At the r²SCAN level, FeV2O4 (Fd-3m) shows an elastic stiffness c33 of 286 GPa, an elastic stiffness c44 of 71.1 GPa and an elastic stiffness c66 of 71.1 GPa.
At the vdW-DF3-opt2 level, spherocobaltite (CoCO3) shows an elastic stiffness c33 of 158 GPa, an elastic stiffness c44 of 52.3 GPa and an elastic stiffness c66 of 66.7 GPa.
According to rVV10, ZrWSe4 (R3m, rhombohedral) (1:1 superlattice) has an elastic stiffness c33 of 49.84 GPa, an elastic stiffness c44 of 10.11 GPa and a ν_VRH of 0.290.
At the vdW-DF3-opt2 level, orthorhombic perovskite CaZrO3 shows an elastic stiffness c33 of 258 GPa, an elastic stiffness c44 of 80.8 GPa and an elastic stiffness c66 of 92.6 GPa.
At the MS2 level, galena (PbS) shows an elastic stiffness c33 of 144 GPa, an elastic stiffness c44 of 19.4 GPa and an elastic stiffness c66 of 19.4 GPa. Measurements on it find a C44 of 23 GPa (300 K).
According to rVV10, Ti2SnC MAX phase has an elastic stiffness c33 of 254 GPa, an elastic stiffness c44 of 91.7 GPa and an elastic stiffness c66 of 86.0 GPa.
According to r²SCAN, MnAl2 (P4/mmm, tetragonal) (at the lattice parameters of MnGa2) (remark: doubtful) has an elastic stiffness c33 of 329.8 GPa.
At the GGA-PBEsol level, CaC6 (P6_3/mmc, hexagonal) shows an elastic stiffness c33 of 128.9 GPa, an elastic stiffness c44 of 19.94 GPa and a ν_VRH of 0.235.
According to GGA-PBEsol, NbMo3 (P4_2/mmc, tetragonal) has an elastic stiffness c33 of 430.9 GPa, an elastic stiffness c44 of 43.70 GPa, a ν_VRH of 0.369, a polycrystalline longitudinal sound velocity of 5.930 km/s, a polycrystalline shear wave velocity of 2.703 km/s and a Debye temperature from elastic constants of 359.3 K.
At the GGA-PBEsol level, TaTiSi (I4/mmm, tetragonal) shows an elastic stiffness c33 of 364.4 GPa, an elastic stiffness c44 of 100.9 GPa, a ν_VRH of 0.292, a polycrystalline longitudinal sound velocity of 5.745 km/s, a polycrystalline shear wave velocity of 3.114 km/s and a Debye temperature from elastic constants of 416.8 K.
At the GGA-PBEsol level, ZrNb4VN6 (R3) shows an elastic stiffness c33 of 649.5 GPa, an elastic stiffness c44 of 183.9 GPa, a ν_VRH of 0.251, a polycrystalline longitudinal sound velocity of 8.515 km/s, a polycrystalline shear wave velocity of 4.909 km/s and a Debye temperature from elastic constants of 745.2 K.
At the r2SCAN+D3 level, wulfenite (PbMoO4) (I41/a) (remark: D3 may have made this false) shows an elastic stiffness c33 of 100 GPa, an elastic stiffness c44 of 28.0 GPa and an elastic stiffness c66 of 42.2 GPa. Measurements on it find a C33 of 95 GPa (wulfenite, single crystal, 298 K), a C44 of 26.4 GPa (single crystal, 293 K) and a C66 of 33.7 GPa (wulfenite, 298 K).
According to r2SCAN+rVV10, skutterudite LaRu4P12 has an elastic stiffness c33 of 322 GPa, an elastic stiffness c44 of 114 GPa and an elastic stiffness c66 of 114 GPa.
At the GGA-PBEsol level, LaY3Ag2 (P4/mmm, tetragonal) shows an elastic stiffness c33 of 68.51 GPa, an elastic stiffness c44 of 36.05 GPa, an intraband plasma frequency ω_p (isotropic average) of 3.626 eV, an ω_p (basal plane) of 3.894 eV, a direction-averaged ρλ of 14.07 10⁻¹⁶ Ω m² and an in-plane ρλ product of 11.90 10⁻¹⁶ Ω m².
According to RPBE, Ni3Sn4 (C2/m, monoclinic) has an elastic stiffness c33 of 147 GPa, an elastic stiffness c44 of 56.0 GPa and an elastic stiffness c66 of 41.7 GPa.
According to r2SCAN+rVV10, Ba-I has an elastic stiffness c33 of 13.3 GPa, an elastic stiffness c44 of 9.3 GPa and an elastic stiffness c66 of 9.3 GPa. Experiment gives it a C44 of 9.5 GPa (300 K, inelastic neutron scattering).